Sc6Co2Ru (Immm) by DFT-r2SCAN → Curie temperature 89 K, T_ord (mean field) 207 K, paramagnetic Curie temperature θp 198 K, magnon band width 289 meV
MnNaCs2F6 (I4/mmm) by r2SCAN+U → Curie temperature 0.76 K, T_ord (mean field) 1.1 K, paramagnetic Curie temperature θp 1.1 K, magnon band width 0.41 meV, spin-wave stiffness coefficient 0.71 meV Å², exchange stiffness 0.01 pJ/m
W2VCrO8 (Cmmm) by r2SCAN+U → Curie temperature 134 K, T_ord (mean field) 179 K, paramagnetic Curie temperature θp 139 K, magnon band width 118 meV, spin-wave stiffness coefficient 101 meV Å², exchange stiffness 2.2 pJ/m
SnMnLaSrO6 (P1) by r2SCAN+U → Curie temperature 23 K, T_ord (mean field) 31 K, paramagnetic Curie temperature θp 30 K, magnon band width 6.9 meV, spin-wave stiffness coefficient 19 meV Å², exchange stiffness 0.24 pJ/m
EuMg3SiN4 (I41/a) by r2SCAN+U → Curie temperature 18 K
Fe3Mg3O8 (R-3m) by DFT-r2SCAN → Curie temperature 376 K, T_ord (mean field) 557 K, paramagnetic Curie temperature θp -432 K, magnon band width 135 meV
HgCr2O4 (Fd-3m) by r2SCAN+U → Curie temperature 35 K, T_ord (mean field) 65 K, paramagnetic Curie temperature θp 65 K, magnon band width 18 meV, spin-wave stiffness coefficient 9.1 meV Å², exchange stiffness 0.27 pJ/m [experiment: Curie-Weiss temperature -32 K (spinel)]
AgMnP2O8 (P-1) by r2SCAN+U (remark: Some of its fitted couplings may be false, so none of these values can be relied on) → Curie temperature 127 K, T_ord (mean field) 171 K, paramagnetic Curie temperature θp 171 K, magnon band width 80 meV
RhY2Si2 (C2/m) by DFT-r2SCAN → Curie temperature 163 K, T_ord (mean field) 254 K, paramagnetic Curie temperature θp 254 K, magnon band width 331 meV
Mo3N2Cl11 (Pca2_1) by r2SCAN+U+rVV10 → Curie temperature 1.6 K, T_ord (mean field) 2.0 K, paramagnetic Curie temperature θp 2.0 K, magnon band width 1.8 meV
RuCrSr2O6 (C2/m) by DFT-r2SCAN → Curie temperature 546 K, T_ord (mean field) 765 K, paramagnetic Curie temperature θp -825 K, magnon band width 155 meV
RuNiSrO6 (C2) by r2SCAN+U → Curie temperature 44 K, T_ord (mean field) 71 K, paramagnetic Curie temperature θp 71 K, magnon band width 31 meV, spin-wave stiffness coefficient 47 meV Å², exchange stiffness 0.33 pJ/m
Co2Rb2O3 (Pnma) by DFT-r2SCAN → Curie temperature 233 K, T_ord (mean field) 636 K, paramagnetic Curie temperature θp -616 K, magnon band width 124 meV
CrZnY2O6 (P-1) by r2SCAN+U → Curie temperature 16 K, T_ord (mean field) 21 K, paramagnetic Curie temperature θp 21 K, magnon band width 9.0 meV, spin-wave stiffness coefficient 23 meV Å², exchange stiffness 0.17 pJ/m
CoLi8O5F (P1) by r2SCAN+U → Curie temperature 17 K, T_ord (mean field) 25 K, paramagnetic Curie temperature θp -5.9 K, magnon band width 4.6 meV
NiTaO4 (P2/c) by r2SCAN+U → Curie temperature 72 K, T_ord (mean field) 95 K, paramagnetic Curie temperature θp 95 K, magnon band width 79 meV, spin-wave stiffness coefficient 188 meV Å², exchange stiffness 1.2 pJ/m
CaBa2SbO6 (R-3) by DFT-r2SCAN → Curie temperature 116 K, T_ord (mean field) 162 K, paramagnetic Curie temperature θp 162 K, magnon band width 696 meV
LiCrGe2O6 (C2/c) by r2SCAN+U → Curie temperature 11 K, T_ord (mean field) 22 K, paramagnetic Curie temperature θp 22 K, magnon band width 7.1 meV, spin-wave stiffness coefficient 7.8 meV Å², exchange stiffness 0.08 pJ/m [experiment: LiCrGe2O6 (P21/c): Curie-Weiss temperature -6.5 K]
KMnS2O8 (P-1) by r2SCAN+U → Curie temperature 5.1 K, T_ord (mean field) 11 K, paramagnetic Curie temperature θp 11 K, magnon band width 2.2 meV
V2RhGe (P21/m) by DFT-r2SCAN → Curie temperature 526 K, T_ord (mean field) 858 K, paramagnetic Curie temperature θp -850 K, magnon band width 438 meV
Ni3Cu3Se8 (R-3m) by DFT-r2SCAN → Curie temperature 179 K, T_ord (mean field) 207 K, paramagnetic Curie temperature θp 207 K, magnon band width 267 meV
C6H8Mn3O10P2 (P21/c) by r2SCAN+rVV10 → Curie temperature 9.0 K, T_ord (mean field) 50 K, paramagnetic Curie temperature θp -77 K, magnon band width 6.9 meV
GdRhTe (F-43m) by DFT-r2SCAN → Curie temperature 18 K, T_ord (mean field) 21 K, paramagnetic Curie temperature θp 21 K, magnon band width 1.8 meV, spin-wave stiffness coefficient 8.2 meV Å², exchange stiffness 0.33 pJ/m
MnVSi4 (C2/m) by DFT-r2SCAN → Curie temperature 191 K, T_ord (mean field) 321 K, paramagnetic Curie temperature θp 321 K, magnon band width 529 meV